SrNb2O6 (Pmma)
functional: MACE-MPA-0 (machine-learned potential)
lowest zone-center optical phonon frequency (negative if imaginary): -134.4 cm⁻¹

La2MnPt3As4 (P-4m2), alternating spin-up and spin-down (001) planes
functional: DFT (r2SCAN)
DOS near E_F (about ±0.4 eV): 0.349 states/eV per atom
maximum atom-resolved spin moment: 4.049 μ_B
energy relative to the FM-initialized state: 2.69 meV per Mn atom

CdC2O4·3H2O (P-1)
functional: r2SCAN+rVV10
powder d_eff: 0.00 pm/V
largest nonlinear optical coefficient d with fundamental and second harmonic polarised in the same direction: 0.00 pm/V

PbSn3S4 (Cmmm)
functional: optB88-vdW
cell volume per atom: 26.1 Å3/atom

TiAuIn (P63/mmc)
functional: DFT (r2SCAN)
magnetization M: 0.00 μB per atom

Ca3Ga2Si3O12 (Ia-3d)
functional: r2SCAN+rVV10
cell volume per atom: 10.7 Å3/atom
experiment: volume 10.85 Å³/atom (diffraction)

CrMnB2 (Amm2)
functional: DFT (r2SCAN)
cell volume per atom: 8.4 Å3/atom

Ba2CdF6 (Immm)
functional: DFT (r2SCAN)
formation energy: -3.57 eV atom⁻¹

UPt (Cmcm), +2.4% biaxial strain in the (001) plane
functional: DFT (LDA)
remark: doubtful: a label or description may not fit the structure that was computed
magnetization M: 0.25 μB per atom
experiment: unstrained UPt (CrB type, Cmcm): saturation moment per atom 0.113 μB

RuIr2Si2 (P-3m1)
functional: DFT-PBEsol
cell volume per atom: 13.9 Å3/atom

Pd3In2Sb (Cmcm)
functional: DFT (r2SCAN)
DOS at the Fermi level (SOC included): 0.43 per eV per atom

Zr3Cu2Al4 (C2/m)
functional: DFT (r2SCAN)
optical reflectivity R at 450 nm: 41 %
optical reflectivity R at 550 nm: 47 %
optical reflectivity R at 633 nm: 49 %
optical reflectivity R at 650 nm: 49 %

Ge3O4 (P42/mbc), (110) surface, ending in Ge over O
functional: DFT (r2SCAN)
surface energy σ: 0.30 J/m^2

CrAu5As (P4/mmm)
functional: WC
remark: not the ground state
magnetization M: 0.59 μB per atom

C6H6N2S (P21/c)
functional: r2SCAN+rVV10
energy separation ΔE to the next valence band: 0.00 eV

BaTbCuSeS2(001) slab (Pnma)
functional: DFT (r2SCAN)
surface energy σ: 0.63 J/m^2

ordered inverse spinel Zn2SnO4 (P4122), at T = 600 K
functional: DFT (r2SCAN)
cutoff frequency for 50% of the phonon heat transport: 49 cm⁻¹
cutoff frequency for 90% of the phonon heat transport: 93 cm⁻¹

Ru2NiAl2 (I4mm)
functional: WC
remark: doubtful: it includes the strain energy of another functional's geometry
formation energy: -0.40 eV atom⁻¹

MgZnSeS (Pna21)
functional: DFT (LDA)
MgZnS2–MgZnSe2 mixing energy (Pna21 endmembers as reference): 0.182 meV atom⁻¹

Sr2PdAg2 (C2/m)
functional: DFT (r2SCAN)
Im ε_inter at ħω = 3 eV: 6.5
Im ε_inter at ħω = 5 eV: 2.6

GaPO4 (I-4)
functional: DFT (r2SCAN)
energy above the convex hull: 7 meV atom⁻¹
cohesive energy E_c: 5.24 eV atom⁻¹
density: 3.07 g/cm3
experiment: GaPO4 (P3121): density 3570 kg/m³

PbMgS2 (P3m1), on the lattice of PbCdS2
functional: DFT (r2SCAN)
average nearest-neighbor distance: 2.590 angstrom
⟨d⟩ from the Mg site to its 4 NNs: 2.522 angstrom

Nd3GaO6 (Cmc21)
functional: hybrid DFT (HSE06)
remark: 4f moments left out
magnetization M: 0.00 μB per atom

BaGa2Sb2(100) slab (Pnma), GaSb-terminated, with Sb beneath and, on the other side, Sb-terminated, with Ga beneath
functional: r2SCAN+rVV10
average surface energy of the two slab faces: 0.58 J/m^2
mean direction-averaged surface stress (tensile positive): 0.6 N/m